formula	space group	system	experimental value	theory	remark	result
AgCuZnGeTe4	No. 82	-	-	SevenNet-0 (machine-learned potential)	-	bulk modulus B 45 GPa
Y4BiPSe2	No. 10	-	-	r2SCAN+rVV10	-	N(EF) 0.38 per eV per atom
non-crystalline Se63Sb23Ge9In5	-	-	-	r2SCAN+rVV10	a learned potential made the glass	mean Born effective charge (BEC) on germanium atoms 2.61 e; mean Born effective charge (BEC) on indium atoms 3.12 e; mean Born effective charge (BEC) on antimony atoms 3.09 e; mean Born effective charge (BEC) on selenium atoms -1.74 e
In(SeO3)(OH)	No. 2	(011) face, terminated by SeO (out of SeO2) over O, O (out of SeO2) and InO	-	DFT-r2SCAN	-	outward relaxation of surface Se atoms relative to the slab center -0.01 Å; outward relaxation of surface O atoms relative to the slab center -0.15 Å
CaAg2Se2	No. 164	-	-	PET-OMAD-S (machine-learned potential)	without LO-TO splitting	highest optical phonon frequency at Γ 187 cm^-1
Pb2BiTaO6	Pmm2	-	-	SCAN+rVV10	-	volume per atom 16.5 A^3/atom
Sr2Pd7ZnP3	I-4m2	-	-	linear response in r2SCAN	-	electron-phonon coupling strength 0.35
Mn2MoO6	No. 60	-	-	r2SCAN+U	-	maximum on-site magnetic moment 4.05 μB; magnetisation μ0M 0.98 T; lowest energy among non-FM spin configurations, referenced to FM 3 meV per magnetic atom
CuAgSn4	No. 15	-	-	DFT-r2SCAN	-	absorption cross section per particle volume (C_abs/V) for a small sphere immersed in water, 400 to 700 nm 8.4 μm²/μm³; absorption cross section per particle volume (C_abs/V) for a small sphere immersed in water, 700 to 1350 nm 2.1 μm²/μm³
Y2NiCoO6	R-3	-	-	r2SCAN+U	-	mean Y Bader volume 12.2 Å³; mean Ni Bader volume 7.8 Å³; mean Co Bader volume 6.5 Å³; mean O Bader volume 11.2 Å³
AuCu I	-	-0.8% uniaxial strain along [110]	-	DFT-r2SCAN	-	mean ε_trans 0.350 %
ScCoSb	No. 216	-	-	DFT-r2SCAN	-	absorption cross section per particle volume (C_abs/V) for a small sphere immersed in water, 400 to 700 nm 10 μm²/μm³; absorption cross section per particle volume (C_abs/V) for a small sphere immersed in water, 700 to 1350 nm 9.1 μm²/μm³
C11H8F7N2O3PS	No. 7	-	-	r2SCAN+rVV10	-	formation energy -0.80 eV per atom
Ti6CS2	No. 12	-	-	DFT-r2SCAN	-	reflectivity at 450 nm 50 %; reflectivity at 550 nm 53 %; reflectivity at 633 nm 54 %; reflectivity at 650 nm 55 %
CsAgTiCl6	No. 149	-	-	r2SCAN+rVV10	-	electron DOS effective mass 6.9 m_e; conduction band effective density of states Nc at 300 K 4.6e+20 per cm³; energy offset of the second conduction band from the first 0.08 eV; hole effective mass 13 m_e; hole density-of-states effective mass 17 m_e; effective density of states in the valence band at 300 K 1.7e+21 per cm³
C	Fd-3m	Al on C's site next to O on C's site	-	DFT-HSE06	-	pairing energy (isolated defects minus complex) for Al_C[0] + O_C[+1] -> (Al_C–O_C)[+1] 4.64 eV; pairing energy (isolated defects minus complex) for Al_C[-1] + O_C[+1] -> (Al_C–O_C)[0] 4.50 eV; pairing energy (isolated defects minus complex) for Al_C[-1] + O_C[0] -> (Al_C–O_C)[-1] 3.60 eV; pairing energy (isolated defects minus complex) for Al_C[-1] + O_C[-1] -> (Al_C–O_C)[-2] 3.07 eV
GaTiI4	No. 12	-	-	r2SCAN+U+rVV10 shifted to the HSE06 gap	-	static index of refraction (electronic only) 2.68; high-frequency dielectric constant ε∞ 7.16; long-wavelength Δn 0.703; refractive-index anisotropy at 589 nm 1.169; threshold energy for direct absorption of 1 per micrometer 1.11 eV
Na4MnSbO6	P1	-	-	r2SCAN+U shifted to the HSE06 gap	-	threshold energy for direct absorption of 1 per micrometer 2.91 eV; computed absorption onset energy minus bandgap 0.06 eV; threshold energy for direct absorption of 10 per micrometer 4.42 eV; optical absorption coefficient for vertical transitions at a wavelength of 589 nm 0.00 per μm; ideal solar cell efficiency for a 0.5 μm thick absorber with direct absorption only 3.9 %
Cu2RhO2(SeO4)	No. 15	-	-	r2SCAN+U	-	magnetic moment per atom 0.10 μB per atom
ThRhGa	No. 189	dilute Co impurity	-	DFT-r2SCAN	it replaces Rh	solution enthalpy at the solid solubility limit -0.01 eV; volume change -4.8 Å³ per solute atom
ZnTe	-	-	volume = 28.22 Å³/atom (diffraction)	DFT-r2SCAN	-	volume per atom 28.6 A^3/atom
antiferroelectric Pb2MgWO6	-	at 300 K	-	DFT-r2SCAN	-	κph ∥ a 0.92 W/mK; b-axis lattice thermal conductivity 1.6 W/mK; phonon thermal conductivity parallel to c 1.2 W/mK
Y4BiSbS4	No. 123	-	-	DFT-PBEsol	-	volume per atom 26.1 A^3/atom
Na2In2ZrS6	No. 12	-	-	DFT-r2SCAN	-	shortest Zr–S bond length 2.59 Å; shortest In–S bond length 2.62 Å; shortest Na–S bond length 2.88 Å
Ca7Sb3N2	I4/mmm	-	-	r2SCAN+rVV10	-	ε′(633 nm) 6.2; imaginary part of the relative permittivity at 633 nm 0.26
orthorhombic Sr2ScGaO5	-	vacancy on the O sublattice, site 8c at 0.01 0.75 0.25	-	DD-RSH-CAM	further charges may be stable	(+1/+2) thermodynamic transition level above the valence band edge 3.91 eV; (+1/+2) thermodynamic transition level below the conduction band edge 2.08 eV; (0/+1) thermodynamic transition level above the valence band edge 5.05 eV; donor ionization energy (0/+1) 0.94 eV
MnBr2	R-3m	-	-	r2SCAN+U+rVV10	-	avg. spin mag. moment per Mn (own + induced) 5 μB
Rb2Pb2Te2Se	No. 12	-	-	r2SCAN+rVV10 shifted to the HSE06 gap	-	computed absorption onset energy minus bandgap 0.11 eV; threshold energy for direct absorption of 10 per micrometer 2.02 eV; optical absorption coefficient for vertical transitions at a wavelength of 589 nm 18 per μm; ideal solar cell efficiency for a 0.5 μm thick absorber with direct absorption only 28.9 %
V2Fe4Al3	No. 164	-	-	DFT-r2SCAN	-	bulk modulus B 144 GPa
Cu4Si	P213	-	-	DFT-r2SCAN	-	volume per atom 11.7 A^3/atom
I4/mmm Sr4As2O(001) on I-42m Ag2ZnSnS4(001)	-	-	-	r2SCAN+rVV10 with HSE06 band edges	-	valence band offset ΔEv (positive if lower in Ag2ZnSnS4) 1.12 eV; conduction band offset ΔEc (positive if lower in Ag2ZnSnS4) 1.54 eV
In3AlSb4	No. 215	-	-	HSE06 + spin-orbit coupling	-	thermopower S (undoped, T = 600 K) -366 μV/K; thermopower S (undoped, T = 900 K) -249 μV/K